DFT results

Crystal & Space group & System & Theory & Result & measured \\
\hline
CuZnAs & P6₃mc & -4.5% biaxial strain in the (11-20) plane & r²SCAN & cell parameter a 4.047 Å; c-axis length 6.821 Å; density 6.742 g/cm^3; mean nearest-neighbour (NN) spacing 2.355 Å; smallest first-neighbour distance of arsenic 2.349 Å; longest As bond length in the first coordination shell 2.680 Å & - \\
rhombohedral BaTiO₃ & R3m & yttrium incorporated on the barium sublattice, 1 in 7 & r²SCAN & cell parameter a 5.621 Å; c-axis length 6.919 Å; average bond length at the dopant site (12 nearest neighbors) 2.752 Å; ΔV/V (per-atom volumes) -3.092 % & - \\
RhCo₇ & P-6m2 & - & r²SCAN & cell parameter a 5.041 Å; c-axis length 4.060 Å; density 9.581 g/cm^3; mean nearest-neighbour (NN) spacing 2.479 Å & - \\
Mn2Fe9Co5 & P4/mmm & - & PBEsol & cell parameter a 5.618 Å; c-axis length 5.553 Å & - \\
Hf2ZrSn2Se10 & P-3m1 & +2% biaxial strain in the (0001) plane & HSE06+D3 & cell parameter a 3.850 Å; c-axis length 31.42 Å; density 6.074 g/cm^3; mean nearest-neighbour (NN) spacing 2.697 Å; smallest first-neighbour distance of hafnium 2.685 Å; longest Hf bond length in the first coordination shell 2.686 Å & - \\
Al₂TaC₂ & Immm & - & r²SCAN & cell parameter a 3.093 Å; lattice parameter b 4.018 Å; c-axis length 9.538 Å; density 7.255 g/cm^3; mean nearest-neighbour (NN) spacing 2.057 Å; smallest first-neighbour distance of tantalum 2.183 Å & - \\
orthorhombic Ca₂Ge & - & - & B3LYP & cell parameter a 7.793 Å; lattice parameter b 4.856 Å; c-axis length 9.091 Å & a = 7.734, b = 4.834, c = 9.069 Å (diffraction, on the paper's own axes) \\
Na₂SrGeS₄ & R3c & - & r²SCAN & cell parameter a 23.646 Å; c-axis length 6.942 Å & a = 23.543, c = 6.946 Å (296 K, diffraction) \\
InAl2GaAsBi3 & Pm & at 3 GPa & r²SCAN & cell parameter a 7.557 Å; lattice parameter b 4.346 Å; c-axis length 7.586 Å; density 6.643 g/cm^3; mean nearest-neighbour (NN) spacing 2.593 Å; smallest first-neighbour distance of arsenic 2.484 Å & - \\
Mg7Si4O14(OH)2 & C2 & - & B3LYP & cell parameter a 10.265 Å; lattice parameter b 11.673 Å; c-axis length 5.697 Å; unit cell parameter beta 126.32 ° & - \\
Ba₂LuWO₆ & P4/mmm & - & r²SCAN & cell parameter a 4.210 Å; c-axis length 8.276 Å; density 8.258 g/cm^3; mean nearest-neighbour (NN) spacing 2.194 Å; smallest first-neighbour distance of barium 2.896 Å; longest Ba bond length in the first coordination shell 3.008 Å & - \\
CrAu2Ni & I-4m2 & - & PBEsol & cell parameter a 3.825 Å; c-axis length 7.898 Å; density 14.51 g/cm^3; mean nearest-neighbour (NN) spacing 2.704 Å; smallest first-neighbour distance of gold 2.704 Å; longest Au bond length in the first coordination shell 2.749 Å & - \\
Ge₂Si₅C & P3m1 & gallium incorporated on the silicon sublattice (site 3 of 5), 1 in 20 & PBEsol & cell parameter a 3.701 Å; c-axis length 12.40 Å; average bond length at the dopant site (4 nearest neighbors) 2.383 Å; ΔV/V (per-atom volumes) 0.158 % & - \\
C₂₂H₁₈O₂ & P-1 & at 4 GPa & rVV10 & cell parameter a 7.776 Å; lattice parameter b 9.003 Å; c-axis length 9.661 Å; density 1.627 g/cm^3; mean nearest-neighbour (NN) spacing 1.144 Å; smallest first-neighbour distance of carbon 1.080 Å & C22H18O2 (P-1): a = 8.128, b = 9.465, c = 10.758 Å (single crystal, 100 K, single-crystal X-ray diffraction, on the paper's own axes) \\
W₅Cr₃N₈ & P3m1 & titanium incorporated on the chromium sublattice (site 1 of 3), 8.33% Ti & r²SCAN & cell parameter a 2.979 Å; c-axis length 23.58 Å; average bond length at the dopant site (4 nearest neighbors) 1.903 Å; ΔV/V (per-atom volumes) 0.401 % & - \\
K₃NaMoWO₈ & P3m1 & -0.5% uniaxial strain along [11-20] & HSE06 & cell parameter a 6.096 Å; c-axis length 7.686 Å; density 3.692 g/cm^3; mean nearest-neighbour (NN) spacing 2.003 Å; smallest first-neighbour distance of molybdenum 1.744 Å; longest Mo bond length in the first coordination shell 1.761 Å & - \\
Tl4Ta2S11 & P-1 & - & LDA & cell parameter a 7.363 Å; lattice parameter b 8.634 Å; c-axis length 13.063 Å; lattice angle α 73.86 °; unit cell parameter beta 88.52 °; unit-cell parameter γ 86.67 ° & - \\
Ca₂Ir₃Si & R-3m & - & r²SCAN & cell parameter a 5.495 Å; c-axis length 11.84 Å; density 11.03 g/cm^3; mean nearest-neighbour (NN) spacing 2.665 Å & - \\
LiNi2Si & Fm-3m & Ge substituting for Si, 1 in 8 & r²SCAN & cell parameter a 5.502 Å; average bond length at the dopant site (8 nearest neighbors) 2.426 Å; ΔV/V (per-atom volumes) 0.919 % & - \\
cubic InN & - & - & r²SCAN & cell parameter a 5.004 Å; density 6.828 g/cm^3; mean nearest-neighbour (NN) spacing 2.167 Å; smallest first-neighbour distance of nitrogen 2.167 Å; longest N bond length in the first coordination shell 2.167 Å & a = 4.98 Å (cubic, 300 K), density 6.97 g/cm³ (cubic, X-ray) \\
TeBr & C2/m & - & r²SCAN+D3(BJ) & cell parameter a 14.54 Å; lattice parameter b 4.093 Å; c-axis length 11.37 Å; density 5.190 g/cm^3; mean nearest-neighbour (NN) spacing 2.745 Å; conventional unit cell angle β 128.3 ° & - \\
sudburyite (PdSb) & - & - & r²SCAN & cell parameter a 4.109 Å; c-axis length 5.646 Å; density 9.182 g/cm^3; mean nearest-neighbour (NN) spacing 2.760 Å & a = 4.083, c = 5.602 Å (sudburyite), density 9.41 g/cm³ (sudburyite, calculated from X-ray cell) \\
AgCuHgSiSe4 & I-4 & - & r²SCAN & cell parameter a 5.868 Å; c-axis length 11.20 Å & - \\
Nb₃MnS₆ & P6₃22 & cadmium incorporated on the manganese sublattice, 1 in 4 & r²SCAN & cell parameter a 5.830 Å; c-axis length 12.77 Å; average bond length at the dopant site (6 nearest neighbors) 2.676 Å; ΔV/V (per-atom volumes) 1.910 % & - \\
BaAgO2 & P4/mmm & Au substituting for Ag (site 1 of 2), 12.5% Au & r²SCAN & cell parameter a 4.285 Å; c-axis length 3.659 Å; average bond length at the dopant site (4 nearest neighbors) 2.031 Å; ΔV/V (per-atom volumes) 0.360 % & - \\
PdNi2B & Cmcm & - & PBEsol & cell parameter a 2.955 Å; lattice parameter b 8.249 Å; c-axis length 6.658 Å; density 9.602 g/cm^3; mean nearest-neighbour (NN) spacing 2.086 Å & - \\
CaCuO₂ & Cmmm & +3% biaxial strain in the (010) plane & r²SCAN & cell parameter a 5.554 Å; lattice parameter b 10.91 Å; c-axis length 3.244 Å; density 4.584 g/cm^3; mean nearest-neighbour (NN) spacing 2.080 Å; smallest first-neighbour distance of oxygen 1.945 Å & - \\
NiAg₂Cu₅ & Cm & - & r²SCAN & cell parameter a 4.593 Å; lattice parameter b 2.658 Å; c-axis length 16.98 Å; density 9.528 g/cm^3; mean nearest-neighbour (NN) spacing 2.551 Å; average nearest-neighbor distance around Ni (CN = 12) 2.618 Å & - \\
Sc₄Te₃Se & Cmmm & +1.2% uniaxial strain along [100] & r²SCAN & cell parameter a 8.306 Å; lattice parameter b 11.60 Å; c-axis length 4.054 Å; density 5.453 g/cm^3; mean nearest-neighbour (NN) spacing 2.794 Å; smallest first-neighbour distance of scandium 2.664 Å & - \\
AlAsSiS & P3m1 & - & r²SCAN+D3(BJ) & cell parameter a 3.632 Å; c-axis length 7.848 Å; density 3.001 g/cm^3; mean nearest-neighbour (NN) spacing 2.340 Å & - \\
S & P-1 & at 0.5 GPa & r²SCAN+D3(BJ) & cell parameter a 5.333 Å; lattice parameter b 9.607 Å; c-axis length 14.27 Å; density 2.124 g/cm^3; mean nearest-neighbour (NN) spacing 2.045 Å; smallest first-neighbour distance of sulfur 2.041 Å & S (rhombic α, Fddd) at ambient pressure: density 2.07 g/cm³ (293 K) \\
PdAu₇ & Fm-3m & silver incorporated on the gold sublattice (next to 12 Au), 3.57% Ag & r²SCAN & cell parameter a 8.184 Å; average bond length at the dopant site (12 nearest neighbors) 2.887 Å; ΔV/V (per-atom volumes) -0.212 % & - \\